Computed values

With r²SCAN, we obtain for Ba3SrTa2O9 [P-3m1] (remark: has imaginary modes; without LO-TO splitting) a maximum zone-center phonon frequency (no LO-TO splitting) of 838 cm^-1.

With r²SCAN, we obtain for Hf2N2Se [P63/mmc] (remark: without LO-TO splitting) a maximum zone-center phonon frequency (no LO-TO splitting) of 645 cm^-1.

Calculations on AgCNSe [Pnnm] with r²SCAN (remark: without LO-TO splitting) yield a maximum zone-center phonon frequency (no LO-TO splitting) of 2206 cm^-1.

Calculations on Na3Tl3CaI8 [R-3m] with r²SCAN+rVV10 (remark: without LO-TO splitting) yield a maximum zone-center phonon frequency (no LO-TO splitting) of 176 cm^-1.

With r²SCAN, we obtain for IrN2 [P21/c] (-1.5% uniaxial strain along [100]) (remark: without LO-TO splitting) a maximum zone-center phonon frequency (no LO-TO splitting) of 902 cm^-1.

Calculations on Zr2VAl3 [R-3m] with PET-OMat-S (machine-learned potential) (remark: without LO-TO splitting) yield a maximum zone-center phonon frequency (no LO-TO splitting) of 442 cm^-1.

Calculations on Mg4(CN2)N2 [Pnma] with r²SCAN (remark: has imaginary modes; without LO-TO splitting) yield a maximum zone-center phonon frequency (no LO-TO splitting) of 2119 cm^-1.

Calculations on ordered HfSe0.5S1.5 [P-3m1] with r²SCAN+rVV10 (remark: without LO-TO splitting) yield a maximum zone-center phonon frequency (no LO-TO splitting) of 334 cm^-1.

Calculations on AgIn2AsS2 [I-4m2] with SOGGA11 (remark: without LO-TO splitting) yield a maximum zone-center phonon frequency (no LO-TO splitting) of 271 cm^-1.

With r²SCAN+rVV10, we obtain for tetragonal sodium thiophosphate (remark: without LO-TO splitting) a maximum zone-center phonon frequency (no LO-TO splitting) of 561 cm^-1. When it is measured, the highest zone-centre phonon is 570 cm⁻¹ (powder, 100 K, Raman).

Calculations on Cu3Au-type TiPt3 with PBEsol (remark: without LO-TO splitting) yield a maximum zone-center phonon frequency (no LO-TO splitting) of 178 cm^-1.

Calculations on Ge3Sn6C [R3m] (P = 1.5 GPa) with PET-OMAD-S (machine-learned potential) (remark: without LO-TO splitting) yield a maximum zone-center phonon frequency (no LO-TO splitting) of 524 cm^-1.

Calculations on SrCrTi(PO4)3 [R3c] with r²SCAN+U (remark: has imaginary modes; without LO-TO splitting) yield a maximum zone-center phonon frequency (no LO-TO splitting) of 1229 cm^-1.

With r²SCAN+U, we obtain for NaZr2VF11 [C2/m] (remark: has imaginary modes; without LO-TO splitting) a maximum zone-center phonon frequency (no LO-TO splitting) of 624 cm^-1.

With r²SCAN, we obtain for Sc2PbHfO6 [R3] (lattice parameters set to Sc2PbTiO6 values) (remark: without LO-TO splitting) a maximum zone-center phonon frequency (no LO-TO splitting) of 718 cm^-1.

With r²SCAN+U, we obtain for Ba3CrSn2O9 [C2/m] (remark: without LO-TO splitting) a maximum zone-center phonon frequency (no LO-TO splitting) of 755 cm^-1.